Ti3Co2In (P4/mmm, no. 123) by r2SCAN meta-GGA => atomic volume 15.2 Å3/atom
ordered Hg0.5Zn0.5Te0.5Se0.5 (R3m, no. 160) by r2SCAN+rVV10 => atomic volume 28.4 Å3/atom
HfTaGa (Fmmm) by r2SCAN meta-GGA => atomic volume 18.0 Å3/atom
Na2SrMgBi2 (P-4m2, no. 115) by DFT-LDA => atomic volume 32.5 Å3/atom
CsCl-type SrTe (Pm-3m) by HSE06 hybrid DFT => atomic volume 33.6 Å3/atom
SrAuAs (P-6m2, no. 187), +2.4% (0001) biaxial strain by HSE03+SOC => atomic volume 25.9 Å3/atom
Zr2Sn3S4Se6 (P3m1, no. 156) by optB86b-vdW => atomic volume 24.6 Å3/atom
cadmium orthogermanate (I-42m, no. 121) by OFR2 => atomic volume 16.1 Å3/atom; vs experiment: Cd2GeO4 (Pnma): volume 13.54 Å³/atom (diffraction)
Cs3AuBr2 (Immm) by PET-OMat-S (machine-learned potential) => atomic volume 50.9 Å3/atom
SrZn2O3 (Immm, no. 71), -4.5% (001) biaxial strain by DFT (PBEsol) => atomic volume 11.6 Å3/atom
ordered Mg0.5Zn0.5Al2Se4 (R3m, no. 160) by DFT (PBEsol) => atomic volume 21.7 Å3/atom
ordered Ba0.5Ca0.5GeO3 (Fm-3m, no. 225) by r2SCAN meta-GGA => atomic volume 11.2 Å3/atom
ordered Ta0.5Nb0.5SeS (Pm, no. 6), 2/2 superlattice by rVV10 => atomic volume 21.6 Å3/atom
InBiTa2O8 (P-1) by SevenNet-0 (machine-learned potential) => atomic volume 13.1 Å3/atom
CaMg2Sb2 (Fdd2, no. 43) by r2SCAN+rVV10 => atomic volume 30.1 Å3/atom; vs experiment: CaMg2Sb2 (P-3m1): volume 28.51 Å³/atom (diffraction)
CoNi4Sb4Te (P3m1, no. 156) by r2SCAN meta-GGA => atomic volume 17.8 Å3/atom